Simulation summary

## CdBiRbSe3 (space group P21/m)
r2SCAN+rVV10 results
mean atomic volume: 32.0 Å³ per atom

## La2Ir (space group R-3m)
r2SCAN meta-GGA results
mean atomic volume: 32.9 Å³ per atom

## CrB-type YGe (space group Cmcm)
optB88-vdW results
mean atomic volume: 23.2 Å³ per atom

## Ca5P3O12 (space group P63/m)
r2SCAN meta-GGA results
mean atomic volume: 13.3 Å³ per atom

## PdNi6Y12 (space group Im-3)
r2SCAN meta-GGA results
mean atomic volume: 23.6 Å³ per atom

## Ni2B (space group P63/mmc)
HSE06 hybrid DFT results
mean atomic volume: 9.1 Å³ per atom
experiment: Ni2B (I4/mcm): volume 8.82 Å³/atom (diffraction)

## AlFe2 (space group I4/mmm)
r2SCAN meta-GGA results
mean atomic volume: 12.4 Å³ per atom

## RhMn2 (space group Pnma)
r2SCAN meta-GGA results
mean atomic volume: 14.0 Å³ per atom

## Sn2Se3 (space group R-3m)
rVV10 results
mean atomic volume: 28.0 Å³ per atom

## LaCuC2O6 (space group Pbcn), no spin
r2SCAN+rVV10 results
mean atomic volume: 12.2 Å³ per atom

## VNbN2 (space group Pmm2)
vdW-DF results
mean atomic volume: 10.2 Å³ per atom

## MgFe2Pt9 (space group P4/mmm)
r2SCAN meta-GGA results
mean atomic volume: 14.8 Å³ per atom

## Fe21Mn2B6 (space group Fm-3m)
r2SCAN meta-GGA results
mean atomic volume: 10.5 Å³ per atom

## Zn3Cu2 (space group R-3m)
HSE06 hybrid DFT results
mean atomic volume: 13.3 Å³ per atom

## rock-salt MnTe (space group Fm-3m)
r2SCAN meta-GGA results
mean atomic volume: 24.7 Å³ per atom
experiment: volume 26.73 Å³/atom (diffraction)

## Li4Mn3CrP4O16 (space group Pm)
r2SCAN+U results
mean atomic volume: 10.7 Å³ per atom

## CoW (space group Pmma), -0.75% biaxial strain in the (001) plane
PET-MAD-S 1.6 (machine-learned potential) results
mean atomic volume: 12.8 Å³ per atom

## In5Co2Mg (space group P42/m)
r2SCAN meta-GGA results
mean atomic volume: 20.1 Å³ per atom

## SnMg2As2 (space group P-3m1)
r2SCAN+rVV10 results
mean atomic volume: 23.5 Å³ per atom

## AlLa2Se5 (space group P1)
r2SCAN+rVV10 results
mean atomic volume: 26.3 Å³ per atom

## Sn2O3 (space group C2/m), -2% biaxial strain in the (001) plane
rVV10 results
mean atomic volume: 15.6 Å³ per atom

## Mo
r2SCAN, at 300 K with vibrations results
mean atomic volume: 15.7 Å³ per atom
experiment: volume 15.59 Å³/atom (diffraction)

## OsFeBaO6 (space group P312)
r2SCAN+U results
mean atomic volume: 14.9 Å³ per atom

## FeMnTaTi (space group F-43m)
r2SCAN meta-GGA results
mean atomic volume: 13.4 Å³ per atom

## NiSr2H6 (space group Cmce)
r2SCAN meta-GGA results
mean atomic volume: 11.2 Å³ per atom

## AuAgLa2 (space group R3m)
HSE06 hybrid DFT results
mean atomic volume: 31.1 Å³ per atom

## γ-CuTi-type AgTi
DFT (PBEsol) results
mean atomic volume: 16.6 Å³ per atom
experiment: AgTi (P4/mmm): volume 17.17 Å³/atom (diffraction)

## Os2RuO6 (space group P42/mnm)
r2SCAN meta-GGA results
mean atomic volume: 10.6 Å³ per atom

## V2SbP3O12 (space group C2/c)
r2SCAN+U results
mean atomic volume: 12.9 Å³ per atom

## B2 CoZr
PET-OMat (a learned potential that was trained on PBE), at its own relaxed structure and not DFT's results
mean atomic volume: 16.3 Å³ per atom
experiment: volume 16.09 Å³/atom (diffraction)

## TaNi5 (space group Cmmm)
rev-vdW-DF2 results
mean atomic volume: 11.7 Å³ per atom

## Nb2PuCs3O8 (space group P-3m1)
r2SCAN meta-GGA results
mean atomic volume: 21.2 Å³ per atom